Simulation summary

Crystal, Symmetry, System, expt., Theory, Remark, Result
4Ha-niobium(IV) selenide, -, -, -, GFN1-xTB (tight binding), doubtful: it relaxed to a cell whose proportions differ from the given one's by over 8%, electronic density of states near the Fermi level (within about 0.4 eV) 1.122 states/eV per atom
indium gallium zinc oxide, P2/m, "vacancy–Si defect pair (V_Zn–Si_Ga), an ordered alloy", -, HSE, -, metastable (+/0) defect level above the top of the valence band 0.92 eV; metastable (+/0) defect level below the bottom of the conduction band 2.06 eV; metastable (0/-) defect level above the top of the valence band 0.90 eV; metastable (0/-) defect level below the bottom of the conduction band 2.08 eV
SrCuNb₂O₆F, I4̄m2, valence-band holes, -, HSE06 with spin–orbit coupling, "The holes are so heavy that they may hop rather than move in bands, which the calculation assumes", S at carrier concentration 1e+18 cm⁻³ and T = 300 K 712 μV K⁻¹; S at carrier concentration 1e+19 cm⁻³ and T = 300 K 514 μV K⁻¹; S at carrier concentration 1e+20 cm⁻³ and T = 300 K 317 μV K⁻¹; S at carrier concentration 1e+21 cm⁻³ and T = 300 K 130 μV K⁻¹
MoPt14Cu, P4/mmm, -, -, r²SCAN, -, CIELAB lightness L* 89; a* coordinate in CIELAB color space 0.00; CIE b* 3; C* value in CIELAB color space 3
pyrochlore samarium stannate, -, -, -, HSE, 4f levels left out, calculated energy band gap 4.51 eV
PdAlCr4S8, I-4m2, -, -, r²SCAN, -, ΔE_hull 15 meV atom⁻¹; cohesive energy of the solid 4.24 eV atom⁻¹; density 3.99 g/cm^3
cubic BaNbO₃(111) grown on rhombohedral Bi₂Te₃(0001), -, -, -, r2SCAN+rVV10, -, shortest distance across the interface 2.66 Å
Nd₂Zr₂O₅S₂, I4/mmm, -, -, r²SCAN, -, effective mass of electrons 0.61 m0
NaLi5Sn4, R3m, -, -, r2SCAN with spin–orbit coupling, "The undoped crystal's own electrons and holes change the coefficient by 10 μV/K or more up to 10²¹ per cm³ at 300 K, up to 10²¹ at 600 K and up to 10²¹ at 900 K, and the second set's often at heavier doping and lower temperature too. Those values, of which some even have their sign reversed, hang on the overlap, and on giving electrons and holes the same relaxation time. r2SCAN can close a real gap. HSE06 gives these bands no gap", ratio of electrical conductivity to relaxation time at 300 K without doping 150 ×10¹⁸ per Ω m s; ratio of electrical conductivity to relaxation time at 600 K without doping 150 ×10¹⁸ per Ω m s; ratio of electrical conductivity to relaxation time at 900 K without doping 150 ×10¹⁸ per Ω m s
Y₄Ni₂InGe₄, C2/m, -, -, r²SCAN, -, plasma energy 2.50 eV; rms electron group velocity at EF 3.98 ×10⁵ m/s; bulk resistivity × electron mean free path 33.2 ×10⁻¹⁶ Ω m²; minimum plasma energy ħω_p 2.08 eV; highest plasma frequency ωp in any direction 2.91 eV; best-axis ρλ 25.6 ×10⁻¹⁶ Ω m²
LiPbPuBr₆, P3̄1c, -, -, r2SCAN+rVV10 shifted to the HSE06 gap, -, long-wavelength index of refraction 1.90; ε∞ 3.60; index of refraction n for 589 nm light 1.94; long-wavelength Δn 0.021; birefringence Δn at 589 nm 0.022; V-number 31
Pm-3m TmTl(100) on P-421m AgYTe2(001), -, -, -, r2SCAN+rVV10, this method failed a lab check: work of separation, interfacial work of separation 1.70 J m⁻²
Ca8IrIn2, C2/m, -, -, r²SCAN, -, shear elastic modulus 15.2 GPa; Young's modulus 38.9 GPa; Poisson ratio 0.28; density 3.61 g/cm^3; hydrostatic bulk modulus 29.8 GPa; universal anisotropy index A^U 0.54
Mg9InBi2, P4/mmm, -, -, r²SCAN, -, wavelength of the dip in R(λ) 700 nm; reflectivity at the dip 68 %
TlFe2Se2, Cmcm, -, -, r²SCAN, -, ΔE_hull 26 meV atom⁻¹; cohesive energy of the solid 3.66 eV atom⁻¹; density 7.22 g/cm^3; DFT+SOC formation energy -0.341 eV atom⁻¹
Rh2VSn, I4/mmm, -, volume = 15.04 Å³/atom (diffraction), optB88-vdW, -, mean atomic volume 15.4 A^3/atom
BaIrIn₆, P4/mmm, -, -, r²SCAN, -, shear elastic modulus 28.8 GPa; Young's modulus 74.7 GPa; Poisson ratio 0.29; density 8.06 g/cm^3; hydrostatic bulk modulus 60.6 GPa; universal anisotropy index A^U 0.04
cubic HfN(100) grown on γ′-Cu₃Al(001), -, -, -, r2SCAN+rVV10, -, interfacial work of separation 2.26 J m⁻²; shortest distance across the interface 2.34 Å; Φ(HfN) − Φ(Cu₃Al) -2.61 eV
KPaVO₅, C2/c, -, -, r²SCAN, -, effective mass of electrons 4.30 m0
CuGaTeSe, R3m, valence-band holes, -, r2SCAN with spin–orbit coupling, "The undoped crystal's own electrons and holes change the coefficient by 10 μV/K or more up to 10²⁰ per cm³ at 300 K, up to 10²¹ at 600 K and up to 10²¹ at 900 K, and the second set's often at heavier doping and lower temperature too. Those values, of which some even have their sign reversed, hang on the overlap, and on giving electrons and holes the same relaxation time. r2SCAN can close a real gap. HSE06 gives these bands no gap", S at carrier concentration 1e+18 cm⁻³ and T = 600 K -59 μV K⁻¹; S at carrier concentration 1e+19 cm⁻³ and T = 600 K -59 μV K⁻¹; S at carrier concentration 1e+20 cm⁻³ and T = 600 K -53 μV K⁻¹; S at carrier concentration 1e+21 cm⁻³ and T = 600 K 20 μV K⁻¹
Ba5Ta4O15, P-3m1, -, -, r²SCAN, -, ΔEf -3.29 eV atom⁻¹
MnIrO₄, I4₁md, -, -, r2SCAN+U, -, PDOS(EF) of manganese 3d orbitals per eV per atom of Mn 0.39; PDOS(EF) of iridium 5d orbitals per eV per atom of Ir 0.66; PDOS(EF) of oxygen 2p orbitals per eV per atom of O 0.17
Rb₃Tl₂Cl₃F₂, I4/mmm, -, -, r2SCAN+rVV10, -, ΔE_hull 82 meV atom⁻¹; cohesive energy of the solid 3.33 eV atom⁻¹; density 4.04 g/cm^3; DFT+SOC formation energy -2.007 eV atom⁻¹
CaCu₄P₂, R3̄m, (101̄1) facet, -, r²SCAN, -, surface energy 0.98 J m⁻²